1. GdGeO in C2/m: r2SCAN meta-GGA net magnetic moment μ 0.00 μB/atom
2. C24H32FeN8O4 in P-1: r2SCAN+rVV10 average Bader volume of N 15.2 Å3, average Bader volume of H 6.6 Å3, average Bader volume of Fe 8.8 Å3, average Bader volume of C 9.3 Å3, average Bader volume of O 17.8 Å3
3. Ti2B in I4/mcm, compare: mixture: RPBE against the same mixture relaxed again RPBE reaction energy for formation from the competing phases 160 meV atom⁻¹
4. Ca3TeS2 in Immm: r2SCAN+rVV10 Vzz at the Te nucleus 5.07 ×10²¹ V/m², asymmetry parameter η of the Te EFG tensor 0.13, Vzz at the S nucleus 0.84 ×10²¹ V/m², asymmetry parameter η of the S EFG tensor 0.89, abs(CQ) for S 1.41 MHz, max. NQR freq. (S) 0.793 MHz
5. FePt(101) [P4/mmm]/LaAlO3(0001) [R-3c], fit 2: r2SCAN+rVV10 shortest nearest-neighbour distance across the interface 1.94 Å, interface dipole potential step ΔV 1.87 eV
6. AgGa7Al3 in P3m1: r2SCAN meta-GGA average Bader volume of Ag 21.2 Å3, average Bader volume of Ga 19.8 Å3, average Bader volume of Al 12.4 Å3
7. Ti2Si in P-62m: DFT-LDA (remark: doubtful: it includes the strain energy of another functional's geometry) formation energy per atom -0.72 eV per atom
8. HfTiZn2 in P4/mmm: r2SCAN meta-GGA Hf 5d partial density of states at the Fermi level per eV per Hf atom 0.61, Ti 3d partial density of states at the Fermi level per eV per Ti atom 0.76, Zn 3d partial density of states at the Fermi level per eV per Zn atom 0.011
9. Li2Cu2NpTe4 in C2/m, Mössbauer signal from 237Np nuclei: r2SCAN+rVV10 chemical isomer shift of neptunium with respect to NpAl2 13 mm/s
10. Cs10CaSn12 in I-43m: r2SCAN meta-GGA shear modulus of elasticity 8.3 GPa, E 21.1 GPa, Poisson ratio 0.28, density 4.44 g/cm^3, B 15.7 GPa, AU 0.45
11. La2RhGa in P4/mmm: PET-OMat-S (machine-learned potential) (remark: without LO-TO splitting) highest phonon wavenumber at q = 0 (without LO–TO splitting) 117 cm-1
12. theta-TaN in P-6m2, +1.5% biaxial strain in the (10-10) plane, other dimensions held: r2SCAN meta-GGA calculated energy gap 0.00 eV [measured: unstrained TaN (ε, hexagonal B35): band gap 0 eV (a metal, no gap)]
13. LuHf2ZrN5 in Cm, (001) surface: r2SCAN meta-GGA surface energy γ 1.49 J m⁻²
14. Y2Co2In in Immm: r2SCAN meta-GGA ε″ (interband, 0.5 eV) 43, ε″ (interband, 0.75 eV) 44, ε″ (interband, 1 eV) 43, ε″ (interband, 1.25 eV) 28, ε″ (interband, 1.5 eV) 23, ε″ (interband, 2 eV) 17
15. KAu2PSe4 in I222: SevenNet-l3i5 (machine-learned potential) formation energy per atom -0.36 eV per atom
16. Ca2Ir2In in P4/mbm, (100) surface, 10.3 Å film: HSE06 hybrid DFT (remark: doubtful: it includes the strain energy of another functional's geometry) surface energy γ 1.12 J m⁻²
17. SnBNSe in P2_1: HSE06 hybrid DFT calculated Eg (direct) 1.97 eV
18. AuIn in Pnma, uniaxial strain ∥ [100]: +3.6%: r2SCAN+SOC calculated energy gap 0.00 eV [measured: unstrained AuIn (phase not stated): band gap 0 eV (a metal, no gap)]
19. cubic GdNiSb: r2SCAN meta-GGA average Bader volume of Gd 17.7 Å3, average Bader volume of Ni 16.6 Å3, average Bader volume of Sb 30.5 Å3
20. zinc-blende GaAs in F-43m: QSGW with the vertex Eg (QSGW with vertex corrections) 1.38 eV, minimum direct band gap from QSGW with vertex corrections 1.38 eV [measured: band gap 1.43 eV (zincblende), band gap 1.42 eV (zincblende, 300 K, spectroscopic ellipsometry)]
21. ordered inverse spinel zinc orthostannate in P4_122, Li_{Zn} center, position 4a, x/a = 0, y/b = 0.22, z/c = 0: r2SCAN with HSE06 band edges number of unpaired electrons (q = +1) 0.00, number of unpaired electrons (q = 0) 1, number of unpaired electrons (q = -1) 0.00
22. Ba2Cu3ZnF14 in C2/c: r2SCAN meta-GGA band gap pressure coefficient -16.4 meV/GPa, calculated band gap volume deformation potential 1.17 eV, calculated hydrostatic deformation potential of the lowest direct gap (dE/d ln V) 1.22 eV, d ln M/d ln V 0.03, B 71.6 GPa
23. C8H20BNaO4 in P2_12_12: HSE06 hybrid DFT calculated energy gap 6.39 eV
24. Cu5SnSi in P4/mmm: DFT (PBEsol) average volume per atom 13.7 A^3/atom
25. Rb2Pb4O7 in P-1, temperature: 300: HSE06 hybrid DFT κL along the highest-κL direction (BTE, HSE06, 300 K) 2.89 W/(m K), isotopically pure mean κL at 300 K (HSE06, BTE) 1.59 W/(m K), HSE06-BTE ratio of four-phonon to total scattering for heat-conducting modes at T = 300 K 9.3 %, κ-weighted median phonon MFP (HSE06, BTE, 300 K) 21.4 nm, lattice thermal conductivity κa at 300 K (Boltzmann transport, HSE06 hybrid functional) 2.89 W/(m K), phononic thermal conductivity κph parallel to the crystallographic b axis at 300 K from the BTE at the HSE06 level 0.94 W/(m K)
26. Ce3N2Te2 in C2/m: r2SCAN meta-GGA saturation magnetisation μ_0M_s 0.13 T, spin polarisation at the Fermi level 100 %
27. Ba2Sr3Al5Ge in P-6m2: r2SCAN meta-GGA Vzz at the Ba nucleus -1.92 ×10²¹ V/m², asymmetry parameter η of the Ba EFG tensor 0.00, abs(CQ) for Ba 10.9 MHz, max. NQR freq. (Ba) 5.47 MHz, Vzz at the Ge nucleus 2.08 ×10²¹ V/m², asymmetry parameter η of the Ge EFG tensor 0.00
28. Hf2RhGa3 in Cm: r2SCAN meta-GGA average QTAIM charge of Hf 1.51 e, average QTAIM charge of Rh -1.48 e, average QTAIM charge of Ga -0.51 e
29. C8H12S4 in P-1: r2SCAN+rVV10 (remark: doubtful) direction-averaged hole mass mh (harmonic mean) 2.168 m0
30. Mn2AlCr3S8 in R-3m: HSE06 hybrid DFT calculated Eg (direct) 2.48 eV
31. La3Pt8In in R3m: r2SCAN meta-GGA reflectance (λ = 450 nm) 55 %, reflectance (λ = 550 nm) 55 %, reflectance (λ = 633 nm) 52 %, reflectance (λ = 650 nm) 52 %
32. LaTiSi in P4/nmm: r2SCAN meta-GGA average Bader volume of La 26.8 Å3, average Bader volume of Ti 13.5 Å3, average Bader volume of Si 29.9 Å3